In experiments on NaMgF3 (Pnma), the shear modulus is 46.7 GPa (orthorhombic perovskite, single crystal, 298 K, isotropic average). Calculations on neighborite (sodium magnesium fluoride) with DFT-r2SCAN yield a rigidity modulus μ of the isotropic aggregate of 46.8 GPa, a Young's modulus of a randomly oriented polycrystal of 117 GPa, an orientation-averaged Poisson's ratio of 0.250, a C<sub>11</sub> of 149 GPa, a C<sub>12</sub> of 44.4 GPa and a C<sub>13</sub> of 55.2 GPa.

Measurements on LiH (Fm-3m) find a shear modulus of 36 GPa (isotropic average of measured elastic constants), a Young's modulus of 76 GPa (polycrystal, 298 K, 7Li isotope, ultrasound), a Poisson's ratio of 0.08 (polycrystal, 298 K, 7Li isotope, ultrasound), a C11 of 67.5 GPa (NaCl type, single crystal, 298 K, 7Li isotope, ultrasonic) and a C12 of 14.93 GPa (single crystal, 298 K, 7Li isotope, adiabatic). With HSEsol, we obtain for LiH (lithium hydride) in No. 225 a rigidity modulus μ of the isotropic aggregate of 46.4 GPa, a Young's modulus of a randomly oriented polycrystal of 98.9 GPa, an orientation-averaged Poisson's ratio of 0.0656, a C<sub>11</sub> of 91.6 GPa, a C<sub>12</sub> of 11.1 GPa and a C<sub>13</sub> of 11.1 GPa.

Calculations on alunite (KAl<sub>3</sub>(SO<sub>4</sub>)<sub>2</sub>(OH)<sub>6</sub>) with optB88-vdW yield a rigidity modulus μ of the isotropic aggregate of 53.6 GPa, a Young's modulus of a randomly oriented polycrystal of 127 GPa, an orientation-averaged Poisson's ratio of 0.184, a C<sub>11</sub> of 188 GPa, a C<sub>12</sub> of 48.9 GPa and a C<sub>13</sub> of 28.5 GPa.

With PBE+D3, we obtain for delta′-LiAl<sub>3</sub> a rigidity modulus μ of the isotropic aggregate of 49.8 GPa, a Young's modulus of a randomly oriented polycrystal of 121 GPa, an orientation-averaged Poisson's ratio of 0.217, a C<sub>11</sub> of 146 GPa, a C<sub>12</sub> of 34.1 GPa and a C<sub>13</sub> of 34.1 GPa.

Calculations on NaCl-type strontium telluride with DFT-r2SCAN yield a rigidity modulus μ of the isotropic aggregate of 22.4 GPa, a Young's modulus of a randomly oriented polycrystal of 55.5 GPa, a C<sub>11</sub> of 82.4 GPa, a C<sub>12</sub> of 11.3 GPa, a C<sub>13</sub> of 11.3 GPa and a C<sub>33</sub> of 82.4 GPa.

In the lab, CaMgSiO4 (Pnma) shows a shear modulus of 55.2 GPa (monticellite (olivine), single crystal, 298 K, isotropic average). Calculations on calcium magnesium orthosilicate olivine with vdW-DF3-opt2 yield a rigidity modulus μ of the isotropic aggregate of 56.8 GPa, a Young's modulus of a randomly oriented polycrystal of 145 GPa, an orientation-averaged Poisson's ratio of 0.275, a C<sub>11</sub> of 151 GPa, a C<sub>12</sub> of 77.2 GPa and a C<sub>13</sub> of 60.4 GPa.

Calculations on EuIrGe<sub>3</sub> in No. 107 with PBE0 yield a rigidity modulus μ of the isotropic aggregate of 46.9 GPa, a Young's modulus of a randomly oriented polycrystal of 121 GPa, an orientation-averaged Poisson's ratio of 0.295, a C<sub>11</sub> of 174 GPa, a C<sub>12</sub> of 43.5 GPa and a C<sub>13</sub> of 70.2 GPa.

As measured, Ti2AlN (P63/mmc) has a shear modulus of 124 GPa (MAX phase, hexagonal), a Young's modulus of 285 GPa (polycrystal, resonant ultrasound spectroscopy) and a Poisson's ratio of 0.18 (MAX phase, hexagonal). With BEEF-vdW, we obtain for Ti<sub>2</sub>AlN in No. 194 a rigidity modulus μ of the isotropic aggregate of 119 GPa, a Young's modulus of a randomly oriented polycrystal of 285 GPa, an orientation-averaged Poisson's ratio of 0.197, a C<sub>11</sub> of 311 GPa, a C<sub>12</sub> of 68.5 GPa and a C<sub>13</sub> of 90.8 GPa.

Calculations on chalcopyrite copper gallium disulfide in No. 122 with r²SCANh yield a rigidity modulus μ of the isotropic aggregate of 39.5 GPa, a Young's modulus of a randomly oriented polycrystal of 103 GPa, an orientation-averaged Poisson's ratio of 0.300, a C<sub>11</sub> of 117 GPa, a C<sub>12</sub> of 68.1 GPa and a C<sub>13</sub> of 70.4 GPa.

With DFT-PBE, we obtain for CeRhAs in Pnma a rigidity modulus μ of the isotropic aggregate of 31.1 GPa, a Young's modulus of a randomly oriented polycrystal of 84.7 GPa, an orientation-averaged Poisson's ratio of 0.363, a C<sub>11</sub> of 103 GPa, a C<sub>12</sub> of 59.2 GPa and a C<sub>13</sub> of 78.1 GPa.

Calculations on ZrSiS in P4/nmm with PBE+D3 yield a rigidity modulus μ of the isotropic aggregate of 98.6 GPa, a Young's modulus of a randomly oriented polycrystal of 239 GPa, an orientation-averaged Poisson's ratio of 0.214, a C<sub>11</sub> of 274 GPa, a C<sub>12</sub> of 81.4 GPa and a C<sub>13</sub> of 80.8 GPa.

Calculations on CeS in Fm-3m with DFT (LDA) yield a rigidity modulus μ of the isotropic aggregate of 57.1 GPa, a Young's modulus of a randomly oriented polycrystal of 145 GPa, an orientation-averaged Poisson's ratio of 0.270, a C<sub>11</sub> of 286 GPa, a C<sub>12</sub> of 14.8 GPa and a C<sub>13</sub> of 14.8 GPa.

As measured, FeF2 (P42/mnm) has a C11 of 121.1 GPa (298 K), a C12 of 98.72 GPa (1.5 K) and a C13 of 93.04 GPa (1.5 K). Calculations on rutile ferrous fluoride with DFT-r2SCAN yield a rigidity modulus μ of the isotropic aggregate of 34.1 GPa, a Young's modulus of a randomly oriented polycrystal of 92.5 GPa, an orientation-averaged Poisson's ratio of 0.357, a C<sub>11</sub> of 122 GPa, a C<sub>12</sub> of 97.2 GPa and a C<sub>13</sub> of 90.8 GPa.

Experiment gives Nb2SnC (P63/mmc) a Young's modulus of 216 GPa (211 MAX phase). With SCAN, we obtain for Nb2SnC MAX phase in P63/mmc a rigidity modulus μ of the isotropic aggregate of 84.9 GPa, a Young's modulus of a randomly oriented polycrystal of 219 GPa, an orientation-averaged Poisson's ratio of 0.289, a C<sub>11</sub> of 263 GPa, a C<sub>12</sub> of 105 GPa and a C<sub>13</sub> of 140 GPa.

With DFT-PBEsol, we obtain for scheelite zirconium germanate a rigidity modulus μ of the isotropic aggregate of 90.4 GPa, a Young's modulus of a randomly oriented polycrystal of 239 GPa, an orientation-averaged Poisson's ratio of 0.321, a C<sub>11</sub> of 406 GPa, a C<sub>12</sub> of 174 GPa and a C<sub>13</sub> of 136 GPa.

With BLYP, we obtain for skutterudite CeOs<sub>4</sub>P<sub>12</sub> a rigidity modulus μ of the isotropic aggregate of 110 GPa, a Young's modulus of a randomly oriented polycrystal of 264 GPa, an orientation-averaged Poisson's ratio of 0.195, a C<sub>11</sub> of 294 GPa, a C<sub>12</sub> of 69.0 GPa and a C<sub>13</sub> of 69.0 GPa.

As measured, EuTiO3 (Pm-3m) has a Young's modulus of 280 GPa (from the resonant ultrasound elastic moduli of Li et al.), a C11 of 307.2 GPa (cubic perovskite, single crystal, 288 K, resonant ultrasound spectroscopy) and a C12 of 107.1 GPa (at 288 K, by resonant ultrasound spectroscopy, on a single crystal). With rVV10, we obtain for EuTiO3 in Pm-3m a rigidity modulus μ of the isotropic aggregate of 100 GPa, a Young's modulus of a randomly oriented polycrystal of 254 GPa, an orientation-averaged Poisson's ratio of 0.264, a C<sub>11</sub> of 331 GPa, a C<sub>12</sub> of 103 GPa and a C<sub>13</sub> of 103 GPa.

Calculations on orthorhombic aluminum tungstate with DFT (LDA) yield a rigidity modulus μ of the isotropic aggregate of 40.0 GPa, a Young's modulus of a randomly oriented polycrystal of 93.7 GPa, an orientation-averaged Poisson's ratio of 0.170, a C<sub>11</sub> of 81.8 GPa, a C<sub>12</sub> of 10.3 GPa and a C<sub>13</sub> of 3.3 GPa.

Calculations on eitelite Na<sub>2</sub>Mg(CO<sub>3</sub>)<sub>2</sub> with AM05 yield a rigidity modulus μ of the isotropic aggregate of 34.7 GPa, a Young's modulus of a randomly oriented polycrystal of 87.5 GPa, an orientation-averaged Poisson's ratio of 0.263, a C<sub>11</sub> of 164 GPa, a C<sub>12</sub> of 42.4 GPa and a C<sub>13</sub> of 22.3 GPa.

Experimentally, BaClF (P4/nmm) has a C11 of 71.9 GPa (sound velocities), a C12 of 28.2 GPa (sound velocities) and a C13 of 31.9 GPa (sound velocities). Calculations on PbFCl-type barium chloride fluoride with SCAN yield a rigidity modulus μ of the isotropic aggregate of 22.2 GPa, a Young's modulus of a randomly oriented polycrystal of 58.1 GPa, an orientation-averaged Poisson's ratio of 0.306, a C<sub>11</sub> of 83.8 GPa, a C<sub>12</sub> of 29.4 GPa and a C<sub>13</sub> of 39.3 GPa.

With optB88-vdW, we obtain for Zr<sub>2</sub>InC MAX phase a rigidity modulus μ of the isotropic aggregate of 82.5 GPa, a Young's modulus of a randomly oriented polycrystal of 202 GPa, an orientation-averaged Poisson's ratio of 0.223, a C<sub>11</sub> of 250 GPa, a C<sub>12</sub> of 64.4 GPa and a C<sub>13</sub> of 61.4 GPa.